Calculated properties

Compound  Symmetry  System  Method  Remark  Result  experimental value
Pt7Ni  Fm-3m, no. 225  uniaxially strained by -3% along [111]  r2SCAN meta-GGA  doubtful  elastic strain energy 11.47 meV per atom; uniaxial stress σ (positive in tension) -7.349 GPa  -
Ti3O5  C2/m, no. 12  -  r²SCAN+U  -  rms displacement of Ti along the a axis at 298 K 0.065 angstrom; b-axis RMS displacement of Ti at 298 K 0.065 angstrom; root mean square atomic displacement (Ti, ∥ c, 298 K) 0.064 angstrom; rms displacement of O along the a axis at 298 K 0.073 angstrom; b-axis RMS displacement of O at 298 K 0.078 angstrom; root mean square atomic displacement (O, ∥ c, 298 K) 0.073 angstrom  -
La3Au9In2  Immm, no. 71  -  r2SCAN meta-GGA  -  ωp 3.59 eV; root mean square (RMS) electron velocity on the Fermi surface 5.03 ×10⁵ m/s; interconnect figure of merit ρλ 20.9 ×10⁻¹⁶ Ω m²; ωp,min 3.35 eV; ωp,max 3.98 eV; ρ × λ (best axis) 17.2 ×10⁻¹⁶ Ω m²  -
Bi3O3(AsO4)  R3m, no. 160  bismuth-site lead  r²SCAN, against HSE06's band edges  -  position of the defect's donor level below E_CBM 2.34 eV; ionization energy of the deepest defect level, measured from the nearer band edge 1.06 eV; depth of the impurity acceptor level above the top of the valence band 1.06 eV  -
HfMnGa2  P4/mmm  -  r2SCAN meta-GGA  -  formation energy from the elements -0.4 eV atom⁻¹  -
Sr2CaMoO6  P21/c  Li on Sr's site, in the growth that favours it most  r²SCAN with HSE06 band edges  -  formation energy with the Fermi level at midgap 1.49 eV  -
BaSrW2O8  I-4m2, no. 119  (100)-oriented surface, 11.8 Å thick  HSE06 hybrid DFT  -  calculated bandgap 6.1 eV  -
Zn16O15Se  Cm, no. 8  -  B3LYP  -  formation energy from the elements -1.6 eV atom⁻¹  -
InSe  Pnnm  temperature: 300  Boltzmann equation in r²SCAN+rVV10  -  BTE-calculated mean phonon thermal conductivity κph at 300 K using the r²SCAN functional 3.74 W m⁻¹ K⁻¹; lattice thermal conductivity along the least conductive direction at 300 K (BTE, r2SCAN) 2.37 W m⁻¹ K⁻¹; lattice thermal conductivity anisotropy ratio κ_max/κ_min at 300 K (BTE, r2SCAN) 1.96; mean relative phonon linewidth at 300 K (BTE, r2SCAN) 1.54 %; fraction of the phonon thermal conductivity carried by interband tunneling at 300 K (r2SCAN BTE) 2.16 %  InSe (γ, R3m): thermal conductivity 1.74 W/(m K) (along c)
a-Zr0.85Ba0.15O1.345N0.336  -  -  r²SCAN+rVV10  a learned potential made the glass  dielectric constant (electronic part) 5.10; relative permittivity εr (static) 25.4  -
Ta4FeCu  P4/mcc  -  r2SCAN meta-GGA  -  abs(m_spin) on Fe (SOC) 1.55 Bohr magnetons  -
ScSbTe3  P3m1, no. 156  -  HSE06+D3  -  volume per atom 29 A^3/atom  -
Ba2Sc2Bi2S  I4/mmm, no. 139  (101)-oriented surface, top layer Ba, then Bi  r²SCAN+rVV10  -  E_vac − EF 2.1 eV  -
ordered LaSe0.5S0.5  R-3m, no. 166  -  r²SCAN+rVV10  -  g(EF) 0.49 per eV per atom  -
mullite-type Bi2Ga4O9  -  -  HSE06 hybrid DFT  -  calculated bandgap 4.2 eV  band gap 2.75 eV (powder)
CsPb  I41/acd, no. 142  -  r2SCAN meta-GGA  -  bulk-to-shear modulus ratio 1.78; speed of sound (longitudinal) 1.80 km s⁻¹; vt 1.02 km s⁻¹; average speed of sound 1.13 km s⁻¹; T_Debye 92 K; minimum lattice thermal conductivity 0.16 W m⁻¹ K⁻¹  -